Computed values

monoclinic zinc diarsenide by DFT-PBE -> formation enthalpy -0.16 eV per atom [experiment: formation enthalpy -41.8 kJ/mol (single crystal, 298.15 K)]
monoclinic Ag4Au (C2/m, #12) by DFT-r2SCAN -> formation enthalpy -0.04 eV per atom
Bi4MnSe7 (C2/m) by r2SCAN+rVV10 -> formation enthalpy -0.51 eV per atom
monoclinic BaSrCaTeO6 (Cm, #8) by DFT-HSE06 -> formation enthalpy -2.47 eV per atom
theta-alumina by r2SCAN+rVV10 -> formation enthalpy -3.34 eV per atom [experiment: Al2O3 (α, R-3c): formation enthalpy -3.473 eV/atom (298.16 K)]
orthorhombic SrCa4Rh2 (Ima2, #46) by DFT-r2SCAN -> formation enthalpy -0.22 eV per atom
cubic Pt2Ga2O7 (Fd-3m, #227) by DFT-r2SCAN -> formation enthalpy -1.18 eV per atom
rhombohedral RbIrSe2 (R-3m, #166) by DFT-r2SCAN -> formation enthalpy -0.75 eV per atom
cubic ScZrAl4 (F-43m, #216) by MS1 -> formation enthalpy -0.53 eV per atom
monoclinic Mg3Y2Co2 (C2/m, #12) by mBEEF (remark: doubtful: it includes the strain energy of another functional's geometry) -> formation enthalpy -0.08 eV per atom
cubic sodium antimonide (Fm-3m, #225) by r2SCAN+rVV10 -> formation enthalpy -0.55 eV per atom [experiment: Na3Sb (P63/mmc): formation enthalpy -0.53 eV/atom (298 K, thermochemical tables)]
orthorhombic Sr2Cu2FeAlO7 (Ima2, #46) by r2SCAN+U -> formation enthalpy -2.17 eV per atom
orthorhombic Sr2ScAlSe5 (Cmc21, #36) by r2SCAN+rVV10 -> formation enthalpy -1.92 eV per atom
Zn2Hf7O16 (R-3) by SevenNet-0 (machine-learned potential) -> formation enthalpy -3.14 eV per atom
tetragonal K3Pu2O7 (I4/mmm, #139) by DFT-r2SCAN -> formation enthalpy -2.56 eV per atom
monoclinic Sn3SSeTe (C2, #5), C2 configuration, 71% heteroatomic pairs by DFT-r2SCAN -> formation enthalpy -0.34 eV per atom